Computed values

According to DFT-r2SCAN, Mg₅Ga₆O₁₄ (C2/m, monoclinic) has an electronic contribution to the dielectric constant from r2SCAN of 3.44.
According to DFT-r2SCAN, Mg₃O(CO₃)₂ (I4̄2m, tetragonal) has a shear elastic modulus of 39.1 GPa, an elastic modulus of 101 GPa, a ν of 0.28, a mass density of 2.20 g/cm³, a K of 77.8 GPa and a Ranganathan–Ostoja-Starzewski anisotropy index of 0.14.
At the r2SCAN+rVV10 level, Na₂PtTe₂ (Cmc2₁, orthorhombic) (remark: the crystal is unstable) shows a −ΔE_rxn for O₂ uptake of 4.74 eV per molecule.
According to revPBE+D3, beta-Nb₃Br₈ (remark: without LO-TO splitting) has a highest Γ-point phonon frequency of 309 1/cm. Measurements on it find a highest zone-centre phonon of 310 cm⁻¹ (300 K, polarized Raman scattering).
At the PET-OMat-S (machine-learned potential) level, HfTe (P6̄m2, hexagonal) shows an enthalpy of formation of -0.7 eV/atom.
According to r2SCAN+rVV10, BAsO₃ (P2₁/c, monoclinic) has a nearest-neighbour bond length d(B–O) of 1.37 Å and a nearest-neighbour bond length d(As–O) of 1.79 Å.
According to r2SCAN shifted to the HSE06 gap, ZnGaON (Pmc2₁, orthorhombic) has a n_a(589 nm) of 2.17, a b-axis refractive index at 589 nm of 2.20 and a n_c(589 nm) of 2.22.
According to DFT-r2SCAN, Li8SiO6 (P63cm) has a max. EO coefficient r_ij of 1.59 pm/V, a maximum electro-optic figure of merit n³r of 6.81 pm/V and a highest n³r normalized by the relative permittivity in the field direction of 1.01 pm/V.
According to DFT-HSE06, calcio-olivine (Ca₂SiO₄) (remark: without LO-TO splitting) has a highest Γ-point phonon frequency of 939 1/cm.
According to r2SCAN+SOC, V₂MoRh (Cmcm, orthorhombic) has a MAE per unit volume of 0.18 MJ/m³, a magnetic anisotropy energy (MAE) of 0.021 meV per magnetic atom and a spin magnetization of 0.20 T.
According to DFT-r2SCAN, Mn₂Co₄SiAs (P4/mmm, tetragonal) has a maximum on-site magnetic moment of 3.35 Bohr magnetons, a net magnetization of 1.42 T, a spin polarization ratio at the Fermi energy (absolute value) of 100 % and an E(lowest non-FM order) − E(FM) of 208 meV per magnetic atom.
At the r2SCAN+D3 level, a-Ge₄₀Si₁₄Te₂₁.₆Se₂₄.₄ (remark: a learned potential made the glass) shows a formation energy per atom of -0.032 eV/atom.
At the r2SCAN+U level, Fr2KMnF6 (I4/mmm) shows an average Bader charge of Fr of 0.94 e, an average Bader charge of K of 0.89 e, an average Bader charge of Mn of 2.04 e and an average Bader charge of F of -0.80 e.
At the TASK level, KRbLaYTe4 (P2/m) shows a reciprocal of the direction-averaged inverse hole effective mass of 0.524 m₀.
At the r2SCAN+rVV10 level, ordered MgTe₀.₅Se₀.₅ (P3m1, trigonal) (300 K) shows a median heat-carrier MFP of 76 nm, a median group speed of heat-conducting phonon modes of 1.9 km s⁻¹ and a median relaxation time of heat-carrying phonons of 40 ps.
At the optB88-vdW level, ordered Zr₀.₂₅Ti₀.₇₅Pd₃ (P3̄m1, trigonal) (remark: doubtful: it includes the strain energy of another functional's geometry) shows an enthalpy of formation of -0.7 eV/atom.
At the DFT-r2SCAN level, LaPd₂GeSb (P4/nmm, tetragonal) shows an elastic modulus c11 of 164 GPa, an elastic modulus c12 of 71.8 GPa, an elastic modulus c13 of 89.7 GPa, an elastic modulus c33 of 158 GPa, an elastic modulus c44 of 37.3 GPa and an elastic modulus c66 of 30.9 GPa.
At the r2SCAN+U level, RbCu₂SnF₈ (P1̄, triclinic) shows an atomic volume of 16 Å3/atom.
At the r2SCAN+rVV10 level, GeSbP (Pm, monoclinic) shows a shear elastic modulus of 26.7 GPa, an elastic modulus of 64.7 GPa, a ν of 0.21, a mass density of 4.90 g/cm³, a K of 35.2 GPa and a Ranganathan–Ostoja-Starzewski anisotropy index of 0.77.
According to DFT-r2SCAN, Cu₆AuSi (P6̄m2, hexagonal) has a density of states at the Fermi energy including spin-orbit interaction of 0.28 per eV per atom.
According to DFT-HSE06, a vacant indium site (Va_In) in luzonite-type In₀.₂₅Ga₀.₇₅N has an acceptor ionization energy (0/-1) of 1.49 eV, an acceptor level (0/-1) below E_c of 0.65 eV, a double acceptor level (-1/-2) above E_v of 1.99 eV and a double acceptor level (-1/-2) below E_c of 0.15 eV.
According to r2SCAN+SOC, Fe₆Ge₂N (P4/mmm, tetragonal) has a N orbital moment for magnetization along the a axis of 0.000 Bohr magnetons.
At the r2SCAN+rVV10 level, Cs₂SiTe₄ (C2/m, monoclinic) shows a Cs 5p PDOS per atom integrated over occupied states of 6.0, a Cs 5p-band center vs. VBM (occupied states) of -8.29 eV, a Si 3p PDOS per atom integrated over occupied states of 2.5, a Te 5s PDOS per atom integrated over occupied states of 1.8, a Te 5s-band center vs. VBM (occupied states) of -10.36 eV and a Te 5p PDOS per atom integrated over occupied states of 4.5.
According to DFT-HSE06, Ti₈FeRuPd₂ (I4/mmm, tetragonal) has an enthalpy of formation of -0.4 eV/atom.